DFT results

r2SCAN+rVV10 gives trigonal barium silver zinc phosphide Ba₃Ag₂Zn₂P₄ in P3̄m1, trigonal a bulk modulus of 61 GPa. DFT-LDA gives V3Ni2 in I4/mmm (+2% uniaxial strain along [001]) a computed band gap of 0.00 eV. r2SCAN+rVV10 gives monoclinic GdCBr in C2/m, monoclinic a mean Bader charge (Gd) of 1.80 e, a mean Bader charge (C) of -1.09 e and a mean Bader charge (Br) of -0.71 e. r2SCAN meta-GGA predicts that monoclinic vanadium molybdenum antimonide VMoSb₄ in Cm, monoclinic has a states at Fermi level with spin-orbit coupling of 0.22 per eV per atom. HSE06 hybrid DFT gives Ba3YIr2O9 in P63/mmc a computed gap of one spin of 1.33 eV. r2SCAN meta-GGA gives hexagonal Ba-Au-In compound BaAu₂In in P6₃/mmc, hexagonal a wavelength (dip in reflectance) of 410 nm and a reflectance (dip in reflectance) of 29 %. r2SCAN meta-GGA gives triclinic scandium zirconium oxide ScZr₉O₂₀ in P1, triclinic a plasma frequency of 0.81 eV, a rms Fermi velocity of 1.16 ×10⁵ m/s, a resistivity times mean free path of 98.7 ×10⁻¹⁶ Ω m², a lowest plasma frequency of 0.45 eV, a highest plasma frequency of 1.22 eV and a resistivity times mean free path along best axis of 48.1 ×10⁻¹⁶ Ω m². r2SCAN meta-GGA predicts that monoclinic lithium strontium rhenium nitride LiSr₂ReN₄ in P2₁/m, monoclinic has an electron Frohlich coupling of 2.20, an electron polaron binding of 104 meV, an electron polaron mass of 1.3 m_e, a hole Frohlich coupling of 3.47, a hole polaron binding of 170 meV and a hole polaron mass of 5.4 m_e. PET-OMat-S (machine-learned potential) gives orthorhombic manganese chromium boride MnCrB₂ in Amm2, orthorhombic a lowest optical phonon at the zone centre (negative if imaginary) of 269.9 cm⁻¹. r2SCAN with spin–orbit coupling gives electrons in rhombohedral Ba₃(AsO₄)₂ (barium arsenate) in R3̄m, rhombohedral a highest power factor over relaxation time (300 K) of 2.7 ×10¹⁰ W/(m K² s), a highest power factor over relaxation time (600 K) of 7.4 ×10¹⁰ W/(m K² s) and a highest power factor over relaxation time (900 K) of 13 ×10¹⁰ W/(m K² s). a dielectric-dependent hybrid with spin–orbit coupling predicts that β-Al₀.₇₅Ga₁.₂₅O₃/β-Al₀.₅In₀.₂₅Ga₁.₂₅O₃, coherently strained to (010)-oriented β-Ga₂O₃ has an electron barrier from the first layer into the second of -0.542 eV, a computed first layer's gap of 5.781 eV and a computed second layer's gap of 5.172 eV. r2SCAN meta-GGA predicts that hexagonal Y-Ag-In compound Y₃Ag₂In₃ in P6̄2m, hexagonal has a plasma frequency of 4.08 eV, a rms Fermi velocity of 5.49 ×10⁵ m/s, a resistivity times mean free path of 16.9 ×10⁻¹⁶ Ω m², a lowest plasma frequency of 3.18 eV, a highest plasma frequency of 5.45 eV and a resistivity times mean free path along best axis of 9.65 ×10⁻¹⁶ Ω m². r2SCAN with HSE06 band edges predicts that a vacant Br site in rhombohedral Sr₂CuO₂Br in R3̄m, rhombohedral (in the growth regime where the defect forms most readily) has a formation energy with Fermi level at valence band top (charge +1) of -0.10 eV and a formation energy with Fermi level at valence band top (charge 0) of 2.63 eV. r2SCAN with spin–orbit coupling gives holes in Nb2Rh2GaSb in I-42d (remark: The undoped crystal's own electrons and holes change the coefficient by 10 μV/K or more up to 10¹⁸ per cm³ at 600 K and up to 10¹⁹ at 900 K, and the second set's often at heavier doping and lower temperature too. Those values, of which some even have their sign reversed, hang on the gap, and on giving electrons and holes the same relaxation time. HSE06 gives these bands a gap of 0.91 eV) a Seebeck coefficient at 600 K (doping 1e+18 per cm³) of 400 μV/K, a Seebeck coefficient at 600 K (doping 1e+19 per cm³) of 393 μV/K, a Seebeck coefficient at 600 K (doping 1e+20 per cm³) of 213 μV/K and a Seebeck coefficient at 600 K (doping 1e+21 per cm³) of 103 μV/K. r2SCAN+rVV10 gives BeSiN₂ (010) on rhombohedral Al₂O₃ (011̄2) a work of separation of 3.32 J/m², a shortest distance across of 1.65 Å and an interface dipole of 1.16 eV. r2SCAN+rVV10 with HSE06 band edges predicts that ZrS3 on GeI2 has an electron barrier from the lower sheet into the upper of -1.023 eV. r2SCAN meta-GGA gives monoclinic cobalt aluminum silicide CoAl₂Si₂ in C2/m, monoclinic a computed band gap of 0.00 eV. r2SCAN meta-GGA predicts that monoclinic InTa(PO₄)₂(SO₄) in Cc, monoclinic has a nearest neighbours (S–O) of 1.45 Å, a nearest neighbours (P–O) of 1.49 Å, a nearest neighbours (Ta–O) of 1.90 Å and a nearest neighbours (In–O) of 2.08 Å. r2SCAN meta-GGA gives hexagonal strontium indium silicide Sr₅In₅Si in P6̄m2, hexagonal a formation energy of -0.43 eV per atom. r2SCAN+rVV10 gives orthorhombic C₂H₈I₃NSn in Pna2₁, orthorhombic a distance to the next valence band of 0.16 eV. r2SCAN meta-GGA gives tetragonal yttrium magnesium sulfide Y₄MgS₅ in I4/m, tetragonal a states at the Fermi level of 0.34 per eV per atom. HSE06 hybrid DFT gives K3ZnB5O10 in P21/c a computed band gap of 6.10 eV. r2SCAN+rVV10 with HSE06 band edges gives the NdOBr (001)/MoSe₂ (0001) heterointerface (remark: 4f levels left out) a valence offset (film less substrate) of -2.32 eV and a conduction offset (film less substrate) of 1.77 eV. r2SCAN meta-GGA predicts that triclinic Li₃Ba₃CuZnGe₂SiS₁₂ in P1, triclinic has a density of 3.46 g/cm³, an energy above competing phases of 43 meV/atom and a cohesive energy of 4.11 eV/atom. DFT (PBEsol) gives orthorhombic Y-Pt-Mn compound YPtMn in Pmma, orthorhombic (remark: not the ground state; without LO-TO splitting) a highest zone-center phonon of 287 cm⁻¹. r2SCAN meta-GGA gives monoclinic RhGeSb in P2₁/c, monoclinic an interband ε2 (3 eV) of 19 and an interband ε2 (5 eV) of 10. r2SCAN meta-GGA gives tetragonal Y-Ru-Zn compound Y₂RuZn in P4/mmm, tetragonal a reflectance (450 nm) of 46 %, a reflectance (550 nm) of 48 %, a reflectance (633 nm) of 49 % and a reflectance (650 nm) of 50 %. r2SCAN meta-GGA predicts that tetragonal tantalum palladium antimonide TaPd₉Sb₂ in P4/mmm, tetragonal has a nearest neighbours (Pd–Pd) of 2.74 Å, a nearest neighbours (Ta–Pd) of 2.74 Å and a nearest neighbours (Pd–Sb) of 2.80 Å. DFT (PBEsol) predicts that CaIrO3-type magnesium metagermanate ([010] axis strained uniaxially by +0.75%) has a lowest optical phonon at the zone centre (negative if imaginary) of 120.4 cm⁻¹, a mean electronic relative permittivity of 4.025 and a long-wavelength refractive index (mean over directions) of 2.006. Experimentally, unstrained MgGeO3 (phase not stated) has a refractive index of 1.755 (at 589 nm, middle principal value). r2SCAN+rVV10 with HSE06 band edges gives a Te self-interstitial in trigonal ordered MgTe₀.₅Se₀.₅ in P3m1, trigonal (in the growth regime where the defect forms most readily) a formation energy with Fermi level in mid gap of 2.03 eV. r2SCAN meta-GGA predicts that cubic Np-Ir compound NpIr₂ in Fd3̄m, cubic has a site moments (Np) of 3.59 μB and a site moments (Ir) of -0.20 μB. Experimentally, it has an ordered moment of 0.6 μB (polycrystal, for Np, 237Np Mössbauer hyperfine field). r2SCAN with HSE06 band edges gives a vacant O site in monoclinic lanthanum yttrium oxide LaY₇O₁₂ in C2/c, monoclinic (8f site at (0.13, 0.36, 0.03), most favorable growth conditions for the defect) a formation energy with Fermi level at valence band top (charge +2) of -6.40 eV, a formation energy with Fermi level at valence band top (charge +1) of -3.37 eV, a formation energy with Fermi level at valence band top (charge 0) of 0.76 eV, a formation energy with Fermi level at valence band top (charge -1) of 5.86 eV and a formation energy with Fermi level at valence band top (charge -2) of 11.19 eV.